compound; space group; case; functional; remark; result; expt.
cubic strontium stannate; -; -; r2SCAN meta-GGA; -; "volumetric mass density 6.31 g/cm³; energy of cohesion 5.16 eV/atom"; SrSnO3 (perovskite, Pnma): density = 6.434 g/cm³ (from unit-cell volume)
NaZrRuH6; F-43m; -; r2SCAN meta-GGA; -; calculated band gap 0.00 eV; -
Zn7Al; R-3m; -; r2SCAN meta-GGA; -; ΔHf 0.04 eV/atom; -
benitoite-type BaTiGe3O9; -; -; r2SCAN+rVV10; -; "volumetric mass density 4.46 g/cm³; E_compound − E_competing phases 34 meV per atom; energy of cohesion 5.65 eV/atom"; -
Ca2MoWO8; I-4; -; DFT (PBEsol); -; "transverse wave speed cT in a polycrystalline solid 2.527 km s⁻¹; Debye temperature (elastic) 360.0 K"; -
L12 scandium trialuminide; -; pressure: 15 GPa; PET-OMAD-S (machine-learned potential); -; K0 143 GPa; ScAl3 (L12 ordered cubic, Pm-3m) at ambient pressure: bulk modulus = 91.5 GPa (298 K)
B11 TiAg; P4/nmm; -; DFT (PBEsol); doubtful; "c-axis ρe-ph at 300 K 14.23 μΩ-cm; λ 0.141"; -
Ga2AlN3; P3m1; (0001)-plane biaxial strain: +2%; DFT (PBEsol); -; "hole effective mass (harmonic mean over directions) 0.475 m_e; Hill shear modulus 107.5 GPa; VRH-averaged elastic modulus E 265.8 GPa; c11 336.9 GPa; c12 89.82 GPa"; -
LaGd4N5; R-3m; -; r2SCAN meta-GGA; -; K0 152 GPa; -
IrRhAl2; P4/mmm; -; PW91; doubtful: it includes the strain energy of another functional's geometry; enthalpy of mixing ΔH_mix from the Pm-3m end members IrAl and RhAl -4.011 meV per atom; -
RbReO2Cl4; Cm; no spin; r2SCAN+rVV10; -; "volumetric mass density 3.78 g/cm³; energy of cohesion 3.93 eV/atom"; -
SrGaGe; P3m1; -; r2SCAN meta-GGA; -; magnetic moment per atom 0.00 μB per atom; -
BaSr3Nb2Mo2O12; P4/n; -; r2SCAN meta-GGA; -; volume 13.2 A^3/atom; -
SnSSe; Pm; two-dimensional structure, 2 ML; PBE+D3(BJ); -; cleavage energy Ecl 0.35 J/m²; -
Hf3Ni3Sb4; I-43d; -; r2SCAN meta-GGA; -; "volumetric mass density 10.76 g/cm³; E_compound − E_competing phases 47 meV per atom; energy of cohesion 4.93 eV/atom"; -
Ti2MnGa; P4/mmm; -; r2SCAN meta-GGA; -; "volumetric mass density 6.44 g/cm³; energy of cohesion 4.23 eV/atom; DOS at EF 0.29 per eV per atom"; -